Simulation summary

Within r2SCAN+U, CaCo3V4O12 (P1) is found to have an isochoric heat capacity (50 K) of 46 J/(mol K), an isochoric heat capacity (100 K) of 144 J/(mol K), an isochoric heat capacity (200 K) of 302 J/(mol K), an isochoric heat capacity (298 K) of 384 J/(mol K), an isochoric heat capacity (600 K) of 464 J/(mol K) and an isochoric heat capacity (1000 K) of 486 J/(mol K).
cubic dicalcium silicide (Ca2Si) was studied in r2SCAN, where its isochoric heat capacity (50 K) equals 17.1 J/(mol K), its isochoric heat capacity (100 K) equals 45.3 J/(mol K), its isochoric heat capacity (200 K) equals 65.1 J/(mol K), its isochoric heat capacity (298 K) equals 70.2 J/(mol K), its isochoric heat capacity (600 K) equals 73.5 J/(mol K) and its isochoric heat capacity (1000 K) equals 74.4 J/(mol K).
Within r2SCAN+rVV10, dithallium tritelluride (Tl2Te3) (C2/c, #15) is found to have an isochoric heat capacity (50 K) of 93.0 J/(mol K), an isochoric heat capacity (100 K) of 114.5 J/(mol K), an isochoric heat capacity (200 K) of 122.0 J/(mol K), an isochoric heat capacity (298 K) of 123.5 J/(mol K), an isochoric heat capacity (600 K) of 124.5 J/(mol K) and an isochoric heat capacity (1000 K) of 124.5 J/(mol K).
Within r2SCAN, BiCrO4F (C2/m) is found to have an isochoric heat capacity (50 K) of 41.3 J/(mol K), an isochoric heat capacity (100 K) of 75.6 J/(mol K), an isochoric heat capacity (200 K) of 114.8 J/(mol K), an isochoric heat capacity (298 K) of 135.1 J/(mol K), an isochoric heat capacity (600 K) of 160.3 J/(mol K) and an isochoric heat capacity (1000 K) of 168.7 J/(mol K).
Within r2SCAN, VMo3 (Fm-3m, #225) is found to have an isochoric heat capacity (50 K) of 12.4 J/(mol K), an isochoric heat capacity (100 K) of 48.8 J/(mol K), an isochoric heat capacity (200 K) of 81.6 J/(mol K), an isochoric heat capacity (298 K) of 91.2 J/(mol K), an isochoric heat capacity (600 K) of 97.6 J/(mol K) and an isochoric heat capacity (1000 K) of 98.8 J/(mol K).
BaAl(BO3)F2 (P-62c) was studied in r2SCAN, where its isochoric heat capacity (50 K) equals 28.8 J/(mol K), its isochoric heat capacity (100 K) equals 63.2 J/(mol K), its isochoric heat capacity (200 K) equals 109.6 J/(mol K), its isochoric heat capacity (298 K) equals 137.6 J/(mol K), its isochoric heat capacity (600 K) equals 175.2 J/(mol K) and its isochoric heat capacity (1000 K) equals 188.8 J/(mol K).
LiUO2(BO3) (P21/c, #14) was studied in r2SCAN, where its isochoric heat capacity (50 K) equals 22.4 J/(mol K), its isochoric heat capacity (100 K) equals 60.0 J/(mol K), its isochoric heat capacity (200 K) equals 110.4 J/(mol K), its isochoric heat capacity (298 K) equals 137.6 J/(mol K), its isochoric heat capacity (600 K) equals 175.2 J/(mol K) and its isochoric heat capacity (1000 K) equals 189.6 J/(mol K).
Sr4GeN4 (P21/c, #14) was studied in r2SCAN, where its isochoric heat capacity (50 K) equals 45.9 J/(mol K), its isochoric heat capacity (100 K) equals 103.5 J/(mol K), its isochoric heat capacity (200 K) equals 163.8 J/(mol K), its isochoric heat capacity (298 K) equals 190.8 J/(mol K), its isochoric heat capacity (600 K) equals 214.2 J/(mol K) and its isochoric heat capacity (1000 K) equals 220.5 J/(mol K).
Within r2SCAN, Sr2InSbO6 (P21/c) is found to have an isochoric heat capacity (50 K) of 37 J/(mol K), an isochoric heat capacity (100 K) of 97 J/(mol K), an isochoric heat capacity (200 K) of 168 J/(mol K), an isochoric heat capacity (298 K) of 201 J/(mol K), an isochoric heat capacity (600 K) of 235 J/(mol K) and an isochoric heat capacity (1000 K) of 244 J/(mol K).
magnesium metaphosphate (MgP2O6) (C2/c, #15) was studied in r2SCAN, where its isochoric heat capacity (50 K) equals 16.2 J/(mol K), its isochoric heat capacity (100 K) equals 49.5 J/(mol K), its isochoric heat capacity (200 K) equals 104.4 J/(mol K), its isochoric heat capacity (298 K) equals 138.6 J/(mol K), its isochoric heat capacity (600 K) equals 189.0 J/(mol K) and its isochoric heat capacity (1000 K) equals 209.7 J/(mol K).
MgHg2Te3 (Cmc21) was studied in r2SCAN+rVV10, where its isochoric heat capacity (50 K) equals 80.4 J/(mol K), its isochoric heat capacity (100 K) equals 118.2 J/(mol K), its isochoric heat capacity (200 K) equals 139.2 J/(mol K), its isochoric heat capacity (298 K) equals 144.6 J/(mol K), its isochoric heat capacity (600 K) equals 148.2 J/(mol K) and its isochoric heat capacity (1000 K) equals 149.4 J/(mol K).
Within r2SCAN, Ba3In(BO3)3 (R-3) is found to have an isochoric heat capacity (50 K) of 61 J/(mol K), an isochoric heat capacity (100 K) of 142 J/(mol K), an isochoric heat capacity (200 K) of 229 J/(mol K), an isochoric heat capacity (298 K) of 277 J/(mol K), an isochoric heat capacity (600 K) of 347 J/(mol K) and an isochoric heat capacity (1000 K) of 378 J/(mol K).
potassium tetracyanothallate(III) (KTl(CN)4) (I41/a, #88) was studied in r2SCAN, where its isochoric heat capacity (50 K) equals 73 J/(mol K), its isochoric heat capacity (100 K) equals 128 J/(mol K), its isochoric heat capacity (200 K) equals 181 J/(mol K), its isochoric heat capacity (298 K) equals 199 J/(mol K), its isochoric heat capacity (600 K) equals 216 J/(mol K) and its isochoric heat capacity (1000 K) equals 229 J/(mol K).
Within r2SCAN+U, CrGeNbO6 (P42nm, #102) is found to have an isochoric heat capacity (50 K) of 12.6 J/(mol K), an isochoric heat capacity (100 K) of 48.6 J/(mol K), an isochoric heat capacity (200 K) of 119.7 J/(mol K), an isochoric heat capacity (298 K) of 160.2 J/(mol K), an isochoric heat capacity (600 K) of 204.3 J/(mol K) and an isochoric heat capacity (1000 K) of 216.9 J/(mol K).
Within r2SCAN+rVV10, HgMnTe2 (R3m, #160) is found to have an isochoric heat capacity (50 K) of 58.4 J/(mol K), an isochoric heat capacity (100 K) of 81.6 J/(mol K), an isochoric heat capacity (200 K) of 94.0 J/(mol K), an isochoric heat capacity (298 K) of 97.2 J/(mol K), an isochoric heat capacity (600 K) of 99.2 J/(mol K) and an isochoric heat capacity (1000 K) of 99.6 J/(mol K).
Within r2SCAN+U, V5O12 (C2) is found to have an isochoric heat capacity (50 K) of 56 J/(mol K), an isochoric heat capacity (100 K) of 134 J/(mol K), an isochoric heat capacity (200 K) of 243 J/(mol K), an isochoric heat capacity (298 K) of 304 J/(mol K), an isochoric heat capacity (600 K) of 381 J/(mol K) and an isochoric heat capacity (1000 K) of 406 J/(mol K).
CoMnV4O12 (P1) was studied in r2SCAN+U, where its isochoric heat capacity (50 K) equals 58 J/(mol K), its isochoric heat capacity (100 K) equals 151 J/(mol K), its isochoric heat capacity (200 K) equals 268 J/(mol K), its isochoric heat capacity (298 K) equals 329 J/(mol K), its isochoric heat capacity (600 K) equals 407 J/(mol K) and its isochoric heat capacity (1000 K) equals 432 J/(mol K).
Within r2SCAN, Ba5Pt2O9 (P321, #150) is found to have an isochoric heat capacity (50 K) of 94 J/(mol K), an isochoric heat capacity (100 K) of 181 J/(mol K), an isochoric heat capacity (200 K) of 288 J/(mol K), an isochoric heat capacity (298 K) of 336 J/(mol K), an isochoric heat capacity (600 K) of 381 J/(mol K) and an isochoric heat capacity (1000 K) of 392 J/(mol K).
Within r2SCAN, BeZnSi2P4 (I-4) is found to have an isochoric heat capacity (50 K) of 20.0 J/(mol K), an isochoric heat capacity (100 K) of 61.6 J/(mol K), an isochoric heat capacity (200 K) of 125.6 J/(mol K), an isochoric heat capacity (298 K) of 158.4 J/(mol K), an isochoric heat capacity (600 K) of 187.2 J/(mol K) and an isochoric heat capacity (1000 K) of 195.2 J/(mol K).
Y2CuGe4O12 (P-1, #2) was studied in r2SCAN, where its isochoric heat capacity (50 K) equals 57 J/(mol K), its isochoric heat capacity (100 K) equals 152 J/(mol K), its isochoric heat capacity (200 K) equals 277 J/(mol K), its isochoric heat capacity (298 K) equals 348 J/(mol K), its isochoric heat capacity (600 K) equals 431 J/(mol K) and its isochoric heat capacity (1000 K) equals 458 J/(mol K).
Ca2Ru3O8 (C2/m, #12) was studied in r2SCAN, where its isochoric heat capacity (50 K) equals 30 J/(mol K), its isochoric heat capacity (100 K) equals 91 J/(mol K), its isochoric heat capacity (200 K) equals 194 J/(mol K), its isochoric heat capacity (298 K) equals 248 J/(mol K), its isochoric heat capacity (600 K) equals 302 J/(mol K) and its isochoric heat capacity (1000 K) equals 316 J/(mol K).
Within r2SCAN+U, BaMn(CO3)F2 (P63/m, #176) is found to have an isochoric heat capacity (50 K) of 39.2 J/(mol K), an isochoric heat capacity (100 K) of 86.4 J/(mol K), an isochoric heat capacity (200 K) of 128.8 J/(mol K), an isochoric heat capacity (298 K) of 148.0 J/(mol K), an isochoric heat capacity (600 K) of 176.8 J/(mol K) and an isochoric heat capacity (1000 K) of 189.6 J/(mol K).
Within r2SCAN+rVV10, SnTe (Pnma) is found to have an isochoric heat capacity (50 K) of 30.6 J/(mol K), an isochoric heat capacity (100 K) of 43.0 J/(mol K), an isochoric heat capacity (200 K) of 48.0 J/(mol K), an isochoric heat capacity (298 K) of 49.0 J/(mol K), an isochoric heat capacity (600 K) of 49.6 J/(mol K) and an isochoric heat capacity (1000 K) of 49.8 J/(mol K). Experimentally, SnTe (Fm-3m) has a heat capacity of 51.5 J/(mol K) (298.15 K).
Within r2SCAN, Ho2O3 (C2/m) is found to have an isochoric heat capacity (50 K) of 21.0 J/(mol K), an isochoric heat capacity (100 K) of 47.5 J/(mol K), an isochoric heat capacity (200 K) of 83.5 J/(mol K), an isochoric heat capacity (298 K) of 101.5 J/(mol K), an isochoric heat capacity (600 K) of 118.0 J/(mol K) and an isochoric heat capacity (1000 K) of 122.0 J/(mol K). Experimentally, Ho2O3 (Ia-3) has a heat capacity of 120 J/(mol K) (298.15 K, evaluated compilation).